DFT results

At the r2SCAN+U level, FeNi2LiO4 [Pmm2, #25] shows a volume of 9.0 Å³/atom.
According to r2SCAN meta-GGA, SrPb3 [Pm-3m] has a formation energy of -0.45 eV/atom.
According to r2SCAN meta-GGA, GaAu [Pnma, #62] has a density of 12.48 g/cm³, a cohesive energy of 3.35 eV/atom and a states at Fermi level of 0.24 per eV per atom.
According to r2SCAN meta-GGA, LiBF4 [Pnma] has a formation energy of -3.18 eV/atom. When LiBF4 (P3121) is measured, the formation enthalpy is -1839 kJ/mol, or -3.176 eV/atom (298 K, reaction calorimetry).
According to HSE06 hybrid DFT, Sn2Fr4S5 [P-1, #2] has a theoretical least direct gap of 3.03 eV.
At the DFT (PBE) level, TiSiC2 [P-4m2, #115] shows a theoretical smallest direct gap of 0.447 eV.
At the DFT-LDA level, AlB2-type YB2 shows a density of states within about 0.4 eV of the Fermi level of 0.343 states/eV per atom.
According to r2SCAN meta-GGA, LaOI [P4/nmm, #129] has a density of 5.65 g/cm³, an energy above competing phases of -179 meV/atom and a cohesive energy of 5.75 eV/atom.
According to r2SCAN+rVV10, SbCl2F [P-1] has a volume of 24.2 Å³/atom.
At the r2SCAN with the coupling to phonons level, AlMg2B6 [P6/mmm, #191] shows a Sommerfeld coefficient γ in r2SCAN of 4.79 mJ/(mol K²).
At the rigid-ion Morse (force field) level, cuprite Cu2O (at 10 GPa) shows a volume of 12.1 Å³/atom. In experiments on Cu2O (Pn-3m) at ambient pressure, the volume is 12.96 Å³/atom (diffraction).
At the DFT (PBEsol) level, rock-salt AgCl [Fm-3m] (at 2 GPa) shows an electron effective mass of 0.25 m_e. In experiments on AgCl (Fm-3m) at ambient pressure, the electron mass is 0.43 m_e (polaron).
At the r2SCAN meta-GGA level, SrCaLaN2 [P3m1] shows a density of 4.14 g/cm³, an energy above competing phases of 14 meV/atom, a cohesive energy of 4.55 eV/atom and a states at Fermi level of 0.17 per eV per atom.
At the r2SCAN+rVV10 level, Sc2Cs3Br9 [R-3m, #166] shows a magnetic moment of 0.00 μB/atom.
At the r2SCAN meta-GGA level, ReAgO4 [Imma, #74] (no spin) shows a density of 6.42 g/cm³ and a cohesive energy of 5.00 eV/atom. In the lab, ReAgO4 (I41/a) shows a density of 7.05 g/cm³ (298 K).
At the r2SCAN+U+rVV10 level, VCoCl6 [R-3, #148] shows a volume of 20.7 Å³/atom.